| Compound | Space group | Case | Method | Computed band-gap energy [eV] | experiment |
|---|---|---|---|---|---|
| Al₅Ga₃As₈ | Pmm2 | - | HSE | 1.93 | - |
| PbGa₂Sb₂O₇ | R32 | - | HSE | 3.69 | - |
| divanadium trioxide | C2/m | (100) facet, 9.9 Å thin film | HSE | 0.00 | bulk V2O3 (phase not stated): band gap 0.66 eV (low-temperature insulating phase) |
| ScWB2 | Amm2 | - | GGA-PBEsol | 0.00 | - |
| AuGaSSe | P63mc | on the lattice of InGaSSe | sX-LDA | 0.00 | - |
| C22H14BrN3 | Cc | - | HSE | 3.16 | - |
| Ba₂AuGaTe₅ | Cmc2₁ | - | HSE | 0.00 | - |
| Ba3SbO | Cmcm | - | HSE | 0.00 | - |
| chromium(III) vanadate | P2/c | - | HSE | 2.17 | CrVO4 (Cmcm): optical gap 2.62 eV (from a Tauc plot for direct transitions, at room temperature, by optical absorption, on a pressed polycrystalline pellet) |
| orthorhombic ZnSiN2 | Pna21 | on the r2SCAN structure | HISS | 5.79 | - |
| Hf2CuAs3 | P-4m2 | - | HSE | 0.00 | - |
| CsNaUS₃ | Cmcm | - | HSE | 2.75 | - |